Calculated properties

hybrid DFT (HSE06) predicts that Ca$_2$PtSe [#166] (keeping the Ba$_2$PtSe lattice) has a calculated smallest direct gap of 1.523 eV.
optB88-vdW gives Ca$_2$Cd$_3$Se$_4$Te [#8] (under uniaxial strain of +2.25% in the [100] direction) a calculated smallest direct gap of 1.011 eV.
hybrid DFT (HSE06) predicts that BaBi$_2$S$_4$ [#166] has a calculated smallest direct gap of 1.670 eV.
DFT (PBEsol) gives K2NaSbO4 [I-4] a calculated smallest direct gap of 2.811 eV.
r2SCAN+D3(BJ) predicts that CdAl$_2$O$_4$ [#111] (keeping the CdGa$_2$O$_4$ lattice) has a calculated smallest direct gap of 2.729 eV.
hybrid DFT (HSE06) predicts that NaSbW$_2$O$_8$ [#82] has a calculated smallest direct gap of 3.917 eV.
DD-r2SCANH predicts that K$_2$CaH$_3$F [#71] has a calculated smallest direct gap of 6.506 eV.
In the lab, ScVO4 (I41/amd) shows an optical gap of 3.49 eV (77 K, lowest band of the luminescence excitation spectrum). TASK gives scheelite-type ScVO$_4$ a calculated smallest direct gap of 3.201 eV.
DFT (r2SCAN) predicts that In$_5$NP$_3$As [#44] has a calculated smallest direct gap of 0.205 eV.
DFT-LDA gives Ge$_3$Si [#11] (remark: doubtful: the gap is so narrow that the bands may be crossed or inverted) a calculated smallest direct gap of 0.084 eV.
hybrid DFT (HSE06) gives Ga$_6$AlBN$_4$As$_4$ [#1] ((001)-plane biaxial strain: -1.5%) a calculated smallest direct gap of 0.313 eV.
HSE06+D3 predicts that C$_7$H$_3$ClN$_2$O$_2$ [#2] ((001)-plane biaxial strain: +1.5%) has a calculated smallest direct gap of 3.909 eV, a hole mass (harmonic mean over directions) of 3.299 m_e, an energy relative to the unstrained cell of 0.205 meV/atom and a mean in-plane stress, positive in tension of 0.216 GPa.